First-principles data

r²SCAN+rVV10 gives tetragonal copper telluride (CuTe) (space group P4/nmm) an energy above hull of 0.0 meV/atom, a cohesive energy of 3.39 eV/atom, a states at Fermi level of 0.51 per eV per atom, an unenhanced Sommerfeld coefficient of 2.38 mJ/(mol K²), a density of 7.00 g/cm³ and a formation energy with spin-orbit coupling of -0.070 eV/atom. When CuTe (Pmmn) is measured, the cohesive energy is 578 kJ/mol (heats of formation) and the formation enthalpy is -6 kcal/mol (298 K). When CuTe (orthorhombic, Pmmn) is measured, the density is 7.09 g/cm³ (298 K).

r²SCAN predicts that hexagonal intermetallic ZrAuZn (space group P-62m) has an energy above hull of 9 meV/atom, a cohesive energy of 4.06 eV/atom, a states at Fermi level of 0.36 per eV per atom, an unenhanced Sommerfeld coefficient of 2.52 mJ/(mol K²), a density of 10.77 g/cm³ and a formation energy with spin-orbit coupling of -0.566 eV/atom.

r²SCAN predicts that AlB2-type VB2 (space group P6/mmm) has an energy above hull of 0.0 meV/atom, a cohesive energy of 6.46 eV/atom, a states at Fermi level of 0.39 per eV per atom, an unenhanced Sommerfeld coefficient of 2.79 mJ/(mol K²) and a density of 5.18 g/cm³. In the lab, it shows a cohesive energy of 438.2 kcal/mol, or 6.334 eV per atom (derived from the formation enthalpy), a Sommerfeld coefficient of 3.99 mJ/(mol K²) (from the heat capacity, on a strongly textured, nearly single-crystalline sample) and a density of 5.1 g/cm³ (hexagonal, X-ray).

r²SCAN+rVV10 predicts that orthorhombic SnSiP (space group Cmcm) has an energy above hull of 74 meV/atom, a cohesive energy of 3.98 eV/atom, a states at Fermi level of 0.16 per eV per atom, an unenhanced Sommerfeld coefficient of 1.14 mJ/(mol K²), a density of 4.33 g/cm³ and a formation energy with spin-orbit coupling of -0.038 eV/atom.

PBEsol+DMFT gives MoPt4 (space group I4/m) (+2.4% biaxial strain in the (001) plane) an electronic heat capacity coefficient γ of 10.030 mJ/(mol K²).

r²SCAN gives rhombohedral ordered YSe0.5S0.5 (space group R-3m) an energy above hull of 0.0 meV/atom, a cohesive energy of 5.58 eV/atom, a states at Fermi level of 0.33 per eV per atom, an unenhanced Sommerfeld coefficient of 1.56 mJ/(mol K²) and a density of 5.31 g/cm³.

r²SCAN+rVV10 predicts that non-crystalline Ti0.88Bi0.12O1.94 (remark: a learned potential made the glass) has a vibrational entropy at 300 K of 2.20 k_B per atom and a zero-point energy of 72.0 meV/atom.

PET-OMAD-S (machine-learned potential) predicts that tetragonal intermetallic NbWMo2 (space group P4/mmm) has an entropy at 298.15 K of 119.36 J/(mol K).

r²SCAN predicts that rhombohedral holmium tungsten oxide (Ho6WO12) (space group R-3) has a vibrational entropy (50 K) of 34 J/(mol K), a vibrational entropy (100 K) of 116 J/(mol K), a vibrational entropy (200 K) of 277 J/(mol K), a vibrational entropy (298 K) of 414 J/(mol K), a vibrational entropy (600 K) of 703 J/(mol K) and a vibrational entropy (1000 K) of 937 J/(mol K).

PBEsol+DMFT predicts that hexagonal cobalt silicide (Co3Si) (space group P6_3/mmc) (+2.4% strain applied along the [0001] axis) has an electronic heat capacity coefficient γ of 20.256 mJ/(mol K²).

r²SCAN predicts that triclinic intermetallic Pt2AgAu4 (space group P1) has an energy above hull of 30 meV/atom, a cohesive energy of 3.99 eV/atom, a states at Fermi level of 0.36 per eV per atom, an unenhanced Sommerfeld coefficient of 6.02 mJ/(mol K²), a density of 18.22 g/cm³ and a formation energy with spin-orbit coupling of -0.003 eV/atom.

r²SCAN gives trigonal intermetallic ZrCuAu2Zn2 (space group P-3m1) an energy above hull of 59 meV/atom, a cohesive energy of 3.55 eV/atom, a states at Fermi level of 0.57 per eV per atom, an unenhanced Sommerfeld coefficient of 8.10 mJ/(mol K²), a density of 11.46 g/cm³ and a formation energy with spin-orbit coupling of -0.345 eV/atom.

PBEsol+DMFT predicts that rhombohedral MoTe2F (space group R-3m) (remark: doubtful: the cell's symmetry or starting geometry may have kept it from a lower structure) has an electronic heat capacity coefficient γ of 6.088 mJ/(mol K²).

r²SCAN predicts that tetragonal intermetallic Ti2CrPd (space group P4/mmm) has an energy above hull of 31 meV/atom, a cohesive energy of 4.55 eV/atom, a states at Fermi level of 0.63 per eV per atom, an unenhanced Sommerfeld coefficient of 5.92 mJ/(mol K²) and a density of 7.18 g/cm³.

PBEsol+DMFT predicts that tetragonal intermetallic Ti4RhCo (space group P4/mmm) has an electronic heat capacity coefficient γ of 12.486 mJ/(mol K²).

r²SCAN predicts that orthorhombic yttrium cobalt phosphide (Y2CoP) (space group Amm2) has an energy above hull of 77 meV/atom, a cohesive energy of 5.01 eV/atom, a states at Fermi level of 0.50 per eV per atom, an unenhanced Sommerfeld coefficient of 4.76 mJ/(mol K²) and a density of 5.41 g/cm³.

r²SCAN+U predicts that triclinic sodium uranium chloride (Na5U2Cl12) (space group P-1) has an energy above hull of 13 meV/atom, a states at Fermi level of 0.57 per eV per atom, an unenhanced Sommerfeld coefficient of 25.5 mJ/(mol K²), a density of 3.55 g/cm³ and a states at Fermi level with spin-orbit coupling of 0.57 per eV per atom.

r²SCAN gives cubic scandium cobalt germanide (Sc12Co6Ge) (space group Im-3) an energy above hull of 63 meV/atom, a cohesive energy of 4.49 eV/atom, a states at Fermi level of 0.41 per eV per atom, an unenhanced Sommerfeld coefficient of 18.4 mJ/(mol K²) and a density of 4.53 g/cm³.

r²SCAN predicts that monoclinic ordered Mg0.5Hg0.5S (space group Cm) has an isochoric heat capacity (50 K) of 15.4 J/(mol K), an isochoric heat capacity (100 K) of 27.4 J/(mol K), an isochoric heat capacity (200 K) of 40.8 J/(mol K), an isochoric heat capacity (298 K) of 45.4 J/(mol K), an isochoric heat capacity (600 K) of 48.6 J/(mol K) and an isochoric heat capacity (1000 K) of 49.4 J/(mol K).

r²SCAN+U predicts that trigonal CoIrAsO6 (space group P-31c) has an energy above hull of 61 meV/atom, a states at Fermi level of 0.13 per eV per atom, an unenhanced Sommerfeld coefficient of 2.88 mJ/(mol K²), a density of 7.49 g/cm³ and a formation energy with spin-orbit coupling of -1.196 eV/atom.

r²SCAN gives La2NbRh3As4 (space group P-4m2) an energy above hull of 89 meV/atom, a cohesive energy of 5.23 eV/atom, a states at Fermi level of 0.31 per eV per atom, an unenhanced Sommerfeld coefficient of 7.4 mJ/(mol K²) and a density of 8.41 g/cm³.

r²SCAN gives monoclinic CmIrO4 (space group P2_1/c) an energy above hull of 15 meV/atom, a cohesive energy of 5.69 eV/atom, a states at Fermi level of 0.29 per eV per atom, an unenhanced Sommerfeld coefficient of 0.83 ×10⁻⁴ k_B/K per atom, a density of 11.01 g/cm³ and a net moment of 5 μB per formula unit.

r²SCAN+U predicts that K2MnO4 (space group Pnma) has a vibrational entropy (50 K) of 25.2 J/(mol K), a vibrational entropy (100 K) of 72.8 J/(mol K), a vibrational entropy (200 K) of 145.6 J/(mol K), a vibrational entropy (298 K) of 198.1 J/(mol K), a vibrational entropy (600 K) of 303.8 J/(mol K) and a vibrational entropy (1000 K) of 388.5 J/(mol K).

PBEsol+DMFT gives tetragonal intermetallic VPd5Au2 (space group I4/mmm) an electronic heat capacity coefficient γ of 28.400 mJ/(mol K²).

r²SCAN+U predicts that rock-salt NiO has a volume at 300 K of 9.27 Å³/atom, a density at 300 K of 6.69 g/cm³, a static bulk modulus of 213 GPa, a bulk modulus at 0 K of 206 GPa, a bulk modulus at 300 K of 203 GPa and a heat capacity at constant pressure at 300 K of 41.0 J/(mol K). Experimentally, it has a volume of 9.08 Å³/atom (diffraction), a density of 6.8 g/cm³ (theoretical density), a bulk modulus of 199 GPa (powder, high-pressure X-ray diffraction) and a heat capacity of 42.6 J/(mol K) (273 K).

r²SCAN gives Zr5Ru4Cu (space group P4/mmm) an energy above hull of 16 meV/atom, a cohesive energy of 6.35 eV/atom, a states at Fermi level of 0.41 per eV per atom, an unenhanced Sommerfeld coefficient of 9.7 mJ/(mol K²) and a density of 8.86 g/cm³.

PBEsol+DMFT gives Ti3IrGa5 (space group P-62m) an electronic heat capacity coefficient γ of 15.750 mJ/(mol K²).

PBEsol+DMFT gives FeRu7 (space group Fm-3m) an electronic heat capacity coefficient γ of 32.072 mJ/(mol K²).

r²SCAN+U, quasi-harmonic to first order, at constant pressure, with the electrons' part, if any gives delafossite CuFeO2 (space group R-3m) a heat capacity at constant pressure at 300 K by r2SCAN+U of 79.6 J/(mol K). In experiments on it, the heat capacity is 19.13 cal/(mol K) (298 K).

r²SCAN+rVV10 predicts that orthorhombic Ga5As3Se3 (space group Pmm2) has an isochoric heat capacity (50 K) of 84 J/(mol K), an isochoric heat capacity (100 K) of 168 J/(mol K), an isochoric heat capacity (200 K) of 236 J/(mol K), an isochoric heat capacity (298 K) of 256 J/(mol K), an isochoric heat capacity (600 K) of 270 J/(mol K) and an isochoric heat capacity (1000 K) of 273 J/(mol K).

PBEsol+DMFT gives orthorhombic chromium silver sulfide (CrAg3S4) (space group Fmm2) an electronic heat capacity coefficient γ of 26.152 mJ/(mol K²).

r²SCAN predicts that NaTiO(AsO4) (space group P21/c) has a vibrational entropy (50 K) of 8.8 J/(mol K), a vibrational entropy (100 K) of 36.0 J/(mol K), a vibrational entropy (200 K) of 98.4 J/(mol K), a vibrational entropy (298 K) of 152.0 J/(mol K), a vibrational entropy (600 K) of 268.0 J/(mol K) and a vibrational entropy (1000 K) of 364.0 J/(mol K).